formula & symmetry & system & method & remark & result & expt. \\
\hline
rhombohedral BaBi$_2$O$_4$ & R$\bar{3}$m & - & SevenNet-0+D3(BJ) (machine-learned potential) & - & polycrystalline shear modulus in the Voigt-Reuss-Hill approximation 5.70 GPa; E$_{VRH}$ 16.43 GPa; elastic stiffness coefficient c$_{11}$ 94.82 GPa; elastic stiffness coefficient c$_{12}$ 79.90 GPa; elastic stiffness coefficient c$_{13}$ 17.66 GPa; elastic stiffness coefficient c$_{33}$ 52.64 GPa & - \\
cubic Laves phase UIr$_2$ & - & - & DFT-PBEsol & - & cell volume per atom 17.1 Å3/atom & volume = 17.64 Å³/atom (diffraction) \\
CaLa15ThIr15O48 & P1 & - & r2SCANh & - & calculated band-gap energy 1.97 eV & - \\
MgAg3Zn & C2/c & - & DFT-r2SCAN & - & real part of the dielectric constant at a wavelength of 633 nm -16; imaginary dielectric function ε$_2$(633 nm) 6.7 & - \\
trigonal Ti$_3$Ta$_2$C$_4$ & P$\bar{3}$m1 & - & DFT-r2SCAN & - & bulk modulus 261 GPa & - \\
Hg2(CN2)Cl2 & P21/c & - & DFT-r2SCAN & - & electron effective mass for density of states calculations 0.67 m₀; electron effective density of states (Nc) at room temperature 1.4e+19 per cm³; E$_{CB2}$ − E$_{CB1}$ 0.91 eV; hole effective mass m$_p$* 1.4 m₀; m*$_{DOS}$,h 1.4 m₀; hole effective density of states (Nv) at room temperature 4.2e+19 per cm³ & - \\
cubic W$_3$In & Pm$\bar{3}$n & - & DFT (LDA) & - & DOS within ~0.2 eV of E$_F$ 0.426 states/eV per atom & - \\
tetragonal ordered Hg$_{0.5}$Cd$_{0.5}$Se & I$\bar{4}$2d & - & r2SCAN+rVV10 & - & mean Hg Bader volume 27.2 Å³; mean Cd Bader volume 22.3 Å³; mean Se Bader volume 32.6 Å³ & - \\
a-Ge$_{20}$Si$_{14}$Sb$_{20}$Te$_{46}$ (at.%) & - & - & r2SCAN+rVV10 & a learned potential made the glass & harmonic vibrational heat capacity per unit mass at 100 K 0.179 J/g·K; harmonic vibrational heat capacity per unit mass at 150 K 0.207 J/g·K; harmonic vibrational heat capacity per unit mass at 200 K 0.221 J/g·K; harmonic vibrational heat capacity per unit mass at 250 K 0.229 J/g·K; harmonic vibrational heat capacity per unit mass at room temperature 0.233 J/g·K; harmonic vibrational heat capacity per unit mass at 400 K 0.238 J/g·K & - \\
rhombohedral ScP$_2$S$_6$ & R3 & temp. 600 K & r2SCAN+rVV10 & metallic, and in good metals electrons carry most of the heat; the lattice part leaves out scattering by electrons, so may be too high & κ$_{lat}$ (a axis) 2.0 W m-1 K-1; phonon thermal conductivity along b 2.0 W m-1 K-1; lattice thermal conductivity along the c axis 0.67 W m-1 K-1 & - \\
orthorhombic perovskite BaTiO$_3$(010) with a hexagonal NbB$_2$(0001) overlayer & - & - & r2SCAN+rVV10 & - & minimum interfacial distance 1.97 angstrom; interface dipole potential 1.01 eV & - \\
orthorhombic TlPb$_2$PuCl$_8$ & Pmmm & - & r2SCAN+rVV10 & - & m(Pu) 4.78 Bohr magnetons & - \\
Hf2Ni12P7 & P-6 & neutral Ni vacancy, site 3k at 0.54 0.11 0.5, Ni-rich & DFT-r2SCAN & - & formation energy without structural relaxation 0.54 eV; net moment change 0.0 Bohr magnetons & - \\
Cu2HgSnSe2Te2 & Fmm2 & - & HSE12s & doubtful & calculated band-gap energy 0.40 eV & - \\
monoclinic Rb$_3$ScS$_3$ & C2/m & - & r2SCAN+rVV10 & - & main component V$_{zz}$ of the EFG tensor at Sc 3.63 ×10²¹ V/m²; Sc quadrupolar asymmetry parameter η$_Q$ 0.14; absolute value of eQV_zz/h at the scandium nucleus 19.3 MHz; position of the highest-frequency peak in the scandium NQR spectrum 4.13 MHz & - \\
monoclinic La$_2$P$_3$N$_7$ & C2/c & - & DFT-r2SCAN & - & electron effective mass for density of states calculations 2.4 m₀; electron effective density of states (Nc) at room temperature 9.1e+19 per cm³; E$_{CB2}$ − E$_{CB1}$ 0.00 eV; hole effective mass m$_p$* 2.4 m₀; m*$_{DOS}$,h 2.9 m₀; hole effective density of states (Nv) at room temperature 1.2e+20 per cm³ & - \\
Lu(OH)Se & P21/m & - & DFT-r2SCAN & - & electron effective mass for density of states calculations 2.2 m₀; electron effective density of states (Nc) at room temperature 8.4e+19 per cm³; E$_{CB2}$ − E$_{CB1}$ 0.40 eV; hole effective mass m$_p$* 0.73 m₀; m*$_{DOS}$,h 1.8 m₀; hole effective density of states (Nv) at room temperature 6.3e+19 per cm³ & - \\
orthorhombic YMgInS$_4$ & Imma & p-type carriers & r2SCAN with spin–orbit coupling & The undoped crystal's own electrons and holes change the coefficient by 10 μV/K or more up to 10¹⁸ per cm³ at 900 K, and the second set's often at heavier doping and lower temperature too. Those values hang on the gap, and on giving electrons and holes the same relaxation time. r2SCAN usually makes a gap too narrow. HSE06 gives these bands a gap of 1.69 eV & peak relaxation-time-normalized power factor at room temperature with S at least 100 μV K⁻¹ in absolute value 13 ×10¹⁰ W/(m K² s) & - \\
Ti4VC4 & C2/m & - & DFT-r2SCAN & - & magnetic moment per atom 0.00 Bohr magnetons per atom & - \\
LaYIr2Ga2 & P-3m1 & - & DFT-r2SCAN & - & N(E$_F$) including spin-orbit coupling 0.59 per eV per atom & - \\
InBi & P4/nmm & - & sX-LDA & - & calculated band-gap energy 0.00 eV & - \\
orthorhombic Ba$_2$Pd$_3$Ga & Cmcm & - & DFT-r2SCAN & - & main component V$_{zz}$ of the EFG tensor at Ba -5.64 ×10²¹ V/m²; Ba quadrupolar asymmetry parameter η$_Q$ 0.17; absolute value of eQV_zz/h at the barium nucleus 32.2 MHz; position of the highest-frequency peak in the barium NQR spectrum 16.2 MHz; main component V$_{zz}$ of the EFG tensor at Ga 7.22 ×10²¹ V/m²; Ga quadrupolar asymmetry parameter η$_Q$ 0.31 & - \\
bcc Cr(100) with a face-centered cubic Al(100) overlayer & - & - & r2SCAN+rVV10 & - & W$_{sep}$ 3.36 J/m^2; minimum interfacial distance 2.50 angstrom; contact potential difference (CPD) 0.526 eV & - \\
sillenite-type Bi$_{12}$GeO$_{20}$ & - & (211)-oriented surface & DFT-r2SCAN & - & surface energy σ 0.59 J/m^2 & - \\